Simulation summary

DFT-PBE run on BaCuF4 (Cmc21), +2% uniaxial strain along [100] finished: theoretical band gap = 0.00 eV
revPBE+D3(BJ) run on Ga3Sn, (010) film, about 8 Å thick (on the ordered crystal's own axes) finished: theoretical band gap = 0.00 eV
DFT-HSE06 run on orthorhombic Br1 Cl1 Cr2 Se2 (Pmm2, no. 25) finished: theoretical band gap = 1.07 eV
DFT-HSE06 run on cubic Rh1 S1 Sb1 (P213, no. 198) finished: theoretical band gap = 1.51 eV
DFT-r2SCAN run on monoclinic Cl3 Ge1 Rb1 (P21/m, no. 11) finished: theoretical band gap = 4.08 eV [measured: optical gap = 3.9 eV (powder, UV-visible absorption edge)]
DFT-r2SCAN run on hexagonal Al1 Os3 Sc2 (P63/mmc, no. 194) finished: theoretical band gap = 0.00 eV
DFT-PBE run on orthorhombic Mo1 Nb1 Se8 W2 (Pmm2, no. 25), (010) biaxial strain, ε = -0.75% finished: theoretical band gap = 0.00 eV
HSE06@PBE run on trigonal Mo1 Se3 Te1 W1 (P3m1, no. 156), 1.5 GPa finished: theoretical band gap = 0.96 eV